Crystal	Space group	System	observed	Theory	Remark	Result
hexagonal manganese monoantimonide	-	-	-	DFT (r2SCAN)	-	Mn 3d partial density of states at the Fermi level per eV per Mn atom 0.41; Sb 5s partial density of states at the Fermi level per eV per Sb atom 0.025; Sb 5p partial density of states at the Fermi level per eV per Sb atom 0.30
Bi2Ge2Se5	P-3m1	-	-	r2SCAN + spin-orbit coupling	The undoped crystal's own electrons and holes change the coefficient by 10 μV/K or more up to 10¹⁹ per cm³ at 600 K and up to 10²⁰ at 900 K, and the second set's often at heavier doping and lower temperature too. Those values hang on the gap, and on giving electrons and holes the same relaxation time. r2SCAN usually makes a gap too narrow. HSE06 gives these bands a gap of 0.39 eV	600 K thermoelectric power (TEP) without doping 97 μV K⁻¹; 900 K thermoelectric power (TEP) without doping 74 μV K⁻¹
K2PdBi2	Cmcm	-	-	r2SCAN+rVV10	-	stiffness coefficient c11 30.5 GPa; stiffness coefficient c12 13.2 GPa; stiffness coefficient c13 7.2 GPa; stiffness coefficient c22 30.3 GPa; stiffness coefficient c23 19.8 GPa; stiffness coefficient c33 40.5 GPa
Na2In2Se3Te	C2	-	-	r2SCAN+D3(BJ)-ATM	-	lowest optical-branch frequency at the BZ center (negative for an imaginary mode) 45.77 cm^-1; average high-frequency dielectric constant 5.133; directionally averaged long-wavelength refractive index 2.266
orthorhombic GeF2 (101)/paraelectric BaAl2O4 (0001) junction	-	-	-	r2SCAN+rVV10 with HSE06 band edges	-	VBO (film relative to the substrate) 1.21 eV; CBO (film relative to the substrate) 0.713 eV
CsRbTcO4	P21/m	-	-	DFT (r2SCAN)	-	magnetic moment 0.00 μ_B/atom
rhombohedral Ni3Se2 (10-11) on tetragonal Ga2AsP (100) [zincblende (110)]	-	-	-	r2SCAN+rVV10 with HSE06 band edges	this method failed a lab check: a barrier's change between two metals on one substrate	Ec − EF at the interface 1.21 eV; EF − Ev at the interface 0.55 eV
I-42d ZnSiAs2(110) on I-42d AgAlS2(110), fit 2	-	-	-	hybrid DFT (HSE06)	this method missed its lab check	VBO (film relative to the substrate) 1.12 eV; CBO (film relative to the substrate) -0.37 eV
Na2Rh2GeS6	C2/m	-	-	DFT (r2SCAN)	-	energy above hull (E_hull) 0.0 meV/atom; energy of cohesion 3.99 eV/atom; density 4.03 g/cm^3
Ca4O3(OH)2	No. 164	-	-	hybrid DFT (HSE06)	-	theoretical energy gap 5.79 eV
SrCa2B18	No. 123	-	-	DFT (r2SCAN)	-	threshold photon energy ħω_ib for interband absorption 2.42 eV; total solar absorptance of an opaque surface 72 %; visible light transmittance of a 10 nm film 70 %; hyperbolic bandwidth 0.00 eV; ⟨ε2^inter⟩ (800–2500 nm) 0.01
HfTi2NiRh2Al3	No. 38	-	-	DFT (r2SCAN)	-	Hf 5d partial density of states at the Fermi level per eV per Hf atom 0.25; Ti 3d partial density of states at the Fermi level per eV per Ti atom 0.32; Ni 3d partial density of states at the Fermi level per eV per Ni atom 0.23; Rh 4d partial density of states at the Fermi level per eV per Rh atom 0.11; Al 3p partial density of states at the Fermi level per eV per Al atom 0.16
WMo	No. 65	-	-	DFT (r2SCAN)	-	magnetic moment 0.00 μ_B/atom
Sr2PtGa3	No. 194	-	-	DFT (r2SCAN)	-	minimum Pt–Ga interatomic distance 2.70 Å; minimum Sr–Ga interatomic distance 3.19 Å
rutile stannic oxide	No. 136	-	bulk modulus = 218 GPa (rutile, K' assumed 7)	DFT (r2SCAN)	-	bulk modulus K 208 GPa
HfSnS2Se2	No. 12	-	-	rev-vdW-DF2	-	theoretical energy gap 0.00 eV
CuAlP4	P41	-	-	DFT (r2SCAN)	-	theoretical energy gap 1.08 eV
L10 CoPt	-	-	volume = 13.34 Å³/atom (diffraction)	HSEsol	doubtful: the cell isn't fully relaxed	mean atomic volume 13.8 Å^3/atom
fluorite-type NiSi2 (111) with an orthorhombic MoP2 (111) overlayer	-	-	-	r2SCAN+rVV10	-	work of separation (WoS) 1.86 J m⁻²; closest atomic contact across the interface 2.23 Å; V_CPD 0.20 eV
CaPdN	P42/mmc	-	-	DFT (r2SCAN)	-	ρλ product along the least favorable axis 236 ×10⁻¹⁶ Ω m²
TaNbGaC	Pm	1 + 1 superlattice	-	DFT (r2SCAN)	-	electronic density of states near the Fermi level (within about 0.4 eV) 0.320 states/eV per atom
Sc3Pt5	P-62m	-	-	DFT (r2SCAN)	-	ΔEf -1.19 eV/atom
Ba2RhAu	No. 38	-	-	DFT (r2SCAN)	-	G 13.6 GPa; elastic modulus (E) 35.5 GPa; Poisson's ratio 0.31; density 7.73 g/cm^3; hydrostatic bulk modulus 30.7 GPa; Ranganathan–Ostoja-Starzewski anisotropy index 0.38
Cd2ZnTe3	No. 9	substitutional Al impurity at the Zn site (AlZn), in the growth that favours it most	-	r2SCAN+rVV10 with HSE06 band edges	-	formation energy with the Fermi level at midgap -0.07 eV
C10H20Br2GeS4	No. 13	-	-	r2SCAN+rVV10	-	average Ge Bader charge 0.94 e; average C Bader charge -0.07 e; average H Bader charge 0.05 e; average S Bader charge -0.03 e; average Br Bader charge -0.57 e
Ba2PtZnN	No. 123	-	-	BEEF-vdW	-	ΔEf -0.46 eV/atom
Mn2(PO4)F	C2/c	-	-	r2SCAN+U	-	number of 2p electrons per fluorine atom in filled states 5.8; F 2p-band center vs. VBM (occupied states) -4.82 eV
kesterite-type copper zinc tin sulfide	-	-4.5% uniaxial strain along [001]	-	vdW-DF-cx	-	energy relative to the unstrained structure 5.683 meV/atom; uniaxial tensile stress (negative in compression) -1.884 GPa
Tl2CaCdCl6	No. 99	-	-	r2SCAN+rVV10	-	electron eff. mass (ab plane) 0.59 mₑ; electron mass parallel to the c-axis 0.44 mₑ
BaSr2Bi2	P-3m1	at 300 K	-	r2SCAN+rVV10	-	cubic-to-harmonic force ratio in percent at classical thermal displacements 21; four-phonon share of heat-carrying phonon scattering in per cent 7; tunnelling contribution as a percentage of thermal conductivity 4
δ-AuSn	No. 194	-	-	DFT (r2SCAN)	without LO-TO splitting	highest optical phonon frequency at Γ 156 cm^-1
TaTiNb4Si4	No. 83	+1% biaxial strain in the (001) plane, other dimensions held	-	SevenNet-0 (machine-learned potential)	-	lowest optical-branch frequency at the BZ center (negative for an imaginary mode) 64.44 cm^-1